At the GGA-PBE level, rhodium ditelluride (space group #205) shows an atomic volume of 23.4 A^3/atom. Measurements on it find a volume of 22.27 Å³/atom (diffraction).
According to GGA-PBEsol, scheelite-type barium molybdate (space group #88) (at p = 6 GPa) (remark: doubtful) has a lattice constant c of 12.12 Å. As measured, BaMoO4 (scheelite, I41/a) at ambient pressure has a = 5.56, c = 12.76 Å.
According to Slack's formula on r²SCAN+rVV10's elastic constants, TaO2Cl (space group Cmcm) has a phonon thermal conductivity at T = 300 K (Slack model) of 3.9 W/mK.
At the r²SCAN level, Cu2AuNbSe4 (space group #111) shows a magnetic moment per atom of 0.00 μB per atom.
According to SevenNet-l3i5+D3(BJ) (machine-learned potential), a sheet of Al2TeSe (space group R3m) (1 layer) has a cleavage energy E_cl of 0.23 J/m2.
According to r²SCAN, GaRhO3 (space group #148) has a calculated density of 7.19 g/cm3 and a cohesive energy of the solid of 4.79 eV/atom.
According to r²SCAN+rVV10, Cs2AgHgBr6 (space group #139) has a calculated density of 5.31 g/cm3, a formation energy ΔE_cp relative to the most competing phases of 12 meV/atom, a cohesive energy of the solid of 2.57 eV/atom and an electronic DOS g(E_F) of 0.31 per eV per atom.
According to r²SCAN+U, FeSb2O6 (space group #71) has a bulk modulus K of 181 GPa.
At the r²SCAN level, cesium lead fluoride (space group #161) shows a highest piezoelectric coupling k² for thickness-shear vibration of 28.5 %.
At the r²SCAN level, alpha-tin monosulfide (space group #62) shows a formation enthalpy of -0.49 eV/atom. Experimentally, it has a formation enthalpy of -24 kcal/mol, or -0.52 eV/atom (298 K).
According to r²SCAN, TaON (space group Pnma) has a calculated density of 12.76 g/cm3, a formation energy ΔE_cp relative to the most competing phases of 259 meV/atom and a cohesive energy of the solid of 7.12 eV/atom.
At the HSE level, MgGa2GeN4 (space group #121) shows a computed direct gap E_g^dir of 3.45 eV, a calculated density of 5.27 g/cm3 and a formation energy ΔE_cp relative to the most competing phases of 26 meV/atom.